r2SCAN+rVV10 predicts that Sr12Ca4BiAs3Te10 [R3m] has a ρ_calc of 4.56 g/cc, an E_hull (compound itself excluded from the hull) of 13 meV per atom and a cohesive energy E_c of 4.09 eV per atom.
an estimate of Ce³⁺'s light (PBEsol ΔSCF and a learned potential's force constants) gives Ca3SiO5 [P4/ncc] an estimated Ce³⁺ Stokes shift of 0.28 eV and an estimated FWHM of each of the two Ce³⁺ emission bands at 300 K of 218 meV.